Values from experiment

K2Pb(PO3)4 (tetragonal, I-4, 38 atoms per cell, X-ray diffraction) | experimental | cell volume 568.3 Å³
C6H9O2N3 (P21, 40 atoms per cell, 105 K, diffraction) | experimental | cell volume 354.1 Å³
EuB6 (CaB6 type, Pm-3m, Z = 1) | experimental | cell volume 73.03 Å³
UCo2Ge2 (LT, ThCr2Si2 type, I4/mmm, 10 atoms per cell) | experimental | cell volume 158.8 Å³
SnSe (orthorhombic GeSe-type, Pnma, Z = 4, Pnma setting, powder diffraction) | experimental | cell volume 212.6 Å³
Na2BaSnS4 (tetragonal, I-42d, Z = 4, single crystal) | experimental | cell volume 817.1 Å³
BaRh2As2 (tetragonal ThCr2Si2 type, I4/mmm, 10 atoms per cell, single crystal X-ray diffraction) | experimental | cell volume 209.8 Å³
Tl2SnTe5 (tetragonal, I4/mcm, Z = 4) | experimental | cell volume 1046 Å³
SmCuP2 (I4/mmm, 16 atoms per cell, diffraction) | experimental | cell volume 286.4 Å³
Pr2SnS5 (Pbam, 16 atoms per cell, single crystal, 293 K, single-crystal X-ray diffraction) | experimental | cell volume 346 Å³
Ag3BO3 (R-3c, hexagonal axes, 84 atoms per cell, diffraction) | experimental | cell volume 1142 Å³
Ca3TaGa3Si2O14 (P321, 23 atoms per cell, single crystal, single-crystal X-ray diffraction) | experimental | cell volume 283.6 Å³